Computed values

1. AgAsSe₂ (R3̄m): r2SCAN+D4 unit cell dimension a 3.876 angstrom, length of lattice vector c 19.488 angstrom; vs experiment: a = 3.915, c = 20.376 Å (diffraction)
2. SnInCu₂ (Amm2): r2SCAN meta-GGA interband ε_2 at 0.5 eV 77, interband ε_2 at 0.75 eV 76, interband ε_2 at 1 eV 41, interband ε_2 at 1.25 eV 27, interband ε_2 at 1.5 eV 24, interband ε_2 at 2 eV 24
3. IrCdBi₂O₈ (Cmmm): r2SCAN meta-GGA NN Ir–O separation 1.93 angstrom, NN Bi–O separation 2.15 angstrom, NN Cd–O separation 2.15 angstrom
4. Ag2SiO3 (P212121), C on O's site, site 4a at 0.2 0.65 0.71, in equilibrium with the phases into which the crystal would decompose: r2SCAN with HSE06 band edges formation energy in the 0 charge state with the Fermi level at the valence band maximum 9.46 eV, formation energy in the -1 charge state with the Fermi level at the valence band maximum 11.12 eV, formation energy in the -2 charge state with the Fermi level at the valence band maximum 13.45 eV
5. Na₂Rb₂SI₂ (I4/mmm): r2SCAN+rVV10 computed E_gap 2.72 eV
6. Ca2Au3InGa4 (P-4m2), Al substituting for In, 1 in 4: HSE06 hybrid DFT (remark: doubtful) DOS within ~0.4 eV of E_F 0.324 states/eV per atom
7. CuSbS₃ (Cc): r2SCAN+rVV10 ΔH_f -0.12 eV atom⁻¹
8. V₃SrNa₂O₉ (P2₁/c): r2SCAN+U atomic volume 13.4 Å^3/atom; vs experiment: volume 13.54 Å³/atom (diffraction)
9. Ir₅Mn (P2/m): r2SCAN+rVV10 maximum local moment m_max 3.51 Bohr magnetons, μ_0M 0.00 T, unsigned degree of spin polarisation at E_F 0.00 %, energy by which FM order is favored over the best competing order -152 meV per magnetic atom
10. Lu₂BaO₄ (Pnma): r2SCAN meta-GGA root-mean-square displacement of oxygen atoms along a at 298 K 0.079 angstrom, O rms displacement from equilibrium along b, ⟨u_b²⟩^(1/2), at 298 K 0.074 angstrom, root mean square atomic displacement (O, ∥ c, 298 K) 0.080 angstrom
11. AlRhHf (P6̄2m): r2SCAN meta-GGA avg. Bader charge (Hf) 1.61 e, avg. Bader charge (Rh) -2.92 e, avg. Bader charge (Al) 1.31 e
12. alpha-molybdenum monoboride, neutral V_B, in the boron-rich limit: r2SCAN meta-GGA unrelaxed E_form 1.14 eV, total magnetic moment change ΔM 0.0 Bohr magnetons
13. MnOF₂ (P2₁/c): r2SCAN+U DOS-weighted average phonon frequency ω_av 280 cm-1, first-moment Debye temperature 537 K, largest frequency gap in the phonon band structure 818 cm-1, vibrational zero-point energy 52.1 meV/atom, isochoric specific heat capacity (298 K) 0.777 J g⁻¹ K⁻¹
14. Remeika phase Sn₁₃Rh₄Pr₃: r2SCAN meta-GGA ΔH_f -0.58 eV atom⁻¹
15. HgAg₂SiO₄ (I4̄2m): r2SCAN meta-GGA lowest optical phonon frequency at Γ (imaginary shown as negative) -31.31 cm-1
16. LaAgSnTe3 (Cmcm): r2SCAN+rVV10 computed E_gap 0.69 eV
17. AuPd₂Mo (P4/mmm): PBEsol + spin-orbit coupling ħΩ_p 6.2 eV, root-mean-square Fermi velocity 0.63 ×10⁶ m/s, ω_log 15 meV, Allen–Dynes root-mean-square phonon frequency ω_2 17 meV, λ⟨(ħω)²⟩ 110 meV², energy below which phonons contribute 50% of the EPC constant λ 15 meV
18. Y2MnHfO6 (P21/c): HSE06 hybrid DFT computed E_gap 4.63 eV
19. C12H8Cl2N2 (P21/c): r2SCAN+rVV10 hole effective mass along the b axis 7.8 m_e, hole eff. mass (10° from ab-plane normal) 34 m_e
20. Sr2Zr7O16 (R-3), N on O's site, site 6c at 0 0 0.43, in the growth that favours it most: r2SCAN with HSE06 band edges (remark: further charges may be stable) defect formation energy E^f for a mid-gap Fermi level 1.26 eV
21. PdLaAs (I4₁md): HSE06 hybrid DFT atomic volume 22.6 Å^3/atom
22. Mg5VO6 (C2/m): HSE06 hybrid DFT max. abs. magnetic moment per V atom (within atomic spheres) 2.23 Bohr magnetons
23. (0 0 1)-oriented BiAsSe surface (Pnma), Se-terminated, with Bi and As beneath: r2SCAN+rVV10 surface energy σ 0.56 J m⁻²
24. Ge₃Si₂O₂₅P₆ (P3̄1c), neutral V_O, Wyckoff position 12i (0.14, 0.47, 0.31), O-rich limit: r2SCAN meta-GGA unrelaxed E_form 5.16 eV, total magnetic moment change ΔM 0.0 Bohr magnetons
25. GaScY (P6̄2m): r2SCAN meta-GGA CIELAB lightness L* 76, CIELAB red-green coordinate a* 4, yellowness (b*) 8, C* (CIELAB color) 9
26. HgInAsSe (R3m), La on Hg's site: r2SCAN+rVV10 with HSE06 band edges (+1/0) defect level above the top of the valence band 0.20 eV, (+1/0) defect level below the bottom of the conduction band 0.00 eV
27. ordered Ge₀.₅Si₀.₅O₂ (Cmmm): r2SCAN meta-GGA lowest optical phonon frequency at Γ (imaginary shown as negative) 196.0 cm-1, average lattice thermal conductivity at room temperature 54.65 W/(m K), isotropic average of the lattice thermal conductivity tensor at room temperature in the absence of isotopic disorder 57.41 W/(m K)
28. BaP (C2/m): r2SCAN+rVV10 atomic volume 30.5 Å^3/atom
29. In4GaP4As (I-4m2), (100) surface, 4.1 Å film: vdW-DF2 surface electron affinity 4.25 eV
30. Al₅Mn₂₄ (I4̄3m): r2SCAN meta-GGA net magnetization 0.00 Bohr magnetons per atom
31. RbCdS₂O₈ (P3̄): r2SCAN meta-GGA (ρλ)_max (worst transport axis) 83.5 ×10⁻¹⁶ Ω m², spin polarization of the current -100 %
32. AlScSr₂S₅ (Cmc2₁): r2SCAN meta-GGA 11 component of the elastic stiffness tensor in Voigt notation 124 GPa, 12 component of the elastic stiffness tensor in Voigt notation 29.5 GPa, 13 component of the elastic stiffness tensor in Voigt notation 31.0 GPa, 22 component of the elastic stiffness tensor in Voigt notation 72.7 GPa, 23 component of the elastic stiffness tensor in Voigt notation 41.3 GPa, 33 component of the elastic stiffness tensor in Voigt notation 71.7 GPa